Simulation summary

Calculations on LuLiS2 (space group R-3m) with a calculation of effective masses (r2SCAN on HSE06's structure, without spin-orbit coupling) yield a hole effective mass in the lightest direction of 0.42 m₀, a highest hole effective mass in any crystal direction of 2.18 m₀, an energy separation between the highest and second-highest valence bands at the VBM k-point of 0.15 eV, a r2SCAN minimum direct CB1–CB2 splitting near the CBM of 2.84 eV and a minimum VB1–VB2 splitting over states near the VBM of 0.02 eV.
With HSE06, we obtain for SnBa2 (space group Fm-3m) (remark: without LO-TO splitting) a highest optical phonon frequency at Γ of 89 cm^-1.
With PBEsol with the coupling to phonons, we obtain for CoLaSiH (space group P4/nmm) a γ of 7.35 mJ/(mol K²).
Calculations on MoTiNa2O6 (space group R3) with HSE06 yield a static k value of 17.0.
With r²SCAN, we obtain for SrCuF5 (space group C2/c) a maximum altermagnetic splitting ΔE_max of 0.11 eV, an average altermagnetic spin splitting of 0.021 eV and an energy gain of the most stable altermagnetic configuration over the lowest non-altermagnetic one of 0.1 meV per magnetic atom.
Experiment gives KMgF3 (Pm-3m) a volume of 12.67 Å³/atom (diffraction). Calculations on perovskite KMgF3 (space group Pm-3m) with PBE yield a mean atomic volume of 13.4 A^3/atom.
With PBEsol, we obtain for TiTaCN (space group P4/mmm) a bulk elastic modulus of 321 GPa.
Calculations on hcp Y (+1.5% (11-20) biaxial strain) with MACE-MPA-0 (machine-learned potential) yield a strain energy of 3.895 meV/atom and a mean in-plane normal stress in the tension-positive convention of 1.249 GPa.
With r²SCAN, we obtain for Os2O3Cl2 (space group Pmmm) a formation energy from the elements of -0.78 eV/atom.
With HSE06, we obtain for LuScO3 (space group R3m) a computed band gap of 4.75 eV.
With PBEsol, we obtain for MoTaSe2Te2 (space group P3m1) a density of states N(E) averaged over approximately EF ± 0.2 eV of 0.520 states/eV per atom.
With r²SCAN, we obtain for Ag3F2 (space group C2/m) a magnetization M of 0.00 μB per atom.
Calculations on Ni7Mo (space group Fm-3m) with PBE yield a D_calc of 9.18 g/cm^3, an E_hull (compound itself excluded from the hull) of 87 meV/atom, a cohesive energy per atom of 4.92 eV/atom and a total DOS at the Fermi energy of 1.26 per eV per atom.
Calculations on Cu2ScGaO4 (space group R-3m) (1 + 1 superlattice) with MACE-MPA-0 (machine-learned potential) yield a mean atomic volume of 12.4 A^3/atom.
Calculations on AlIn2N3 (space group I-4m2) with optB86b-vdW yield a mean atomic volume of 13.8 A^3/atom.
With anisotropic Eliashberg theory in r2SCAN, we obtain for Rh2ThGe2 (space group P4/nmm) an anisotropic Eliashberg Tc (r2SCAN) of 3.9 K.